NbO8SbSc2 (Cmmm) by r2SCAN+rVV10 => cell volume per atom 12 Å³ per atom
Be4S5SeZn2 (Cm) by r2SCAN+rVV10 => cell volume per atom 16 Å³ per atom
α-MoSi2 (I4/mmm) by r2SCAN0 => cell volume per atom 13 Å³ per atom [lab value: volume = 13.42 Å³/atom (diffraction)]
Be2C2Th (I4/mcm) by DFT-r2SCAN => cell volume per atom 12 Å³ per atom
Ge2RhRuY2 (Pmc21) by DFT-r2SCAN => cell volume per atom 19 Å³ per atom
MnNpO4(OH)2 (P-1) by DFT-r2SCAN => cell volume per atom 11 Å³ per atom
La4N2Se3 (C2/c) by PET-OMAD-S (machine-learned potential) => cell volume per atom 25 Å³ per atom
ZrTiPt10P2 (I4/mmm) by DFT-r2SCAN => cell volume per atom 16 Å³ per atom
CoNbP (Pnma) by DFT-r2SCAN => cell volume per atom 13 Å³ per atom
BrHIY (P63mc) by r2SCAN+rVV10 => cell volume per atom 24 Å³ per atom
AlO3Ti (Pnma) by DFT-PBEsol => cell volume per atom 9 Å³ per atom
BaKSb (F-43m) by DFT-r2SCAN => cell volume per atom 47 Å³ per atom
Bi4SnSr3 (Pmn21) by r2SCAN+rVV10 => cell volume per atom 33 Å³ per atom
Ga3NP2 (I-4m2) by DFT-r2SCAN => cell volume per atom 17 Å³ per atom
CaO8Sc4Sr (F-43m) by MACE-MPA-0+D3(BJ) (machine-learned potential) => cell volume per atom 14 Å³ per atom
O10P2Tl4U (P42/nmc) by DFT-r2SCAN => cell volume per atom 18 Å³ per atom
2H-S2Sn by PET-MAD (a learned potential that was trained on r2SCAN), at its own relaxed structure and not DFT's => cell volume per atom 24 Å³ per atom
Sn2Se5 (C2/m) by DFT-PBEsol => cell volume per atom 28 Å³ per atom
F6SnTl2 (P-3m1) by DFT-r2SCAN => cell volume per atom 17 Å³ per atom
Cd3Mg3SSeTe4 (Cm), 2 + 2 superlattice by DFT-r2SCAN => cell volume per atom 31 Å³ per atom
Bi3Na4Se8V (R-3m) by r2SCAN+rVV10 => cell volume per atom 25 Å³ per atom
FeMn (Pmma) by DFT-PBEsol (remark: doubtful) => cell volume per atom 10 Å³ per atom
BaCaO6Os (P3) by optB86b-vdW => cell volume per atom 13 Å³ per atom
C2Ge3Si (Cm), at 2.5 GPa by GFN1-xTB (tight binding) => cell volume per atom 16 Å³ per atom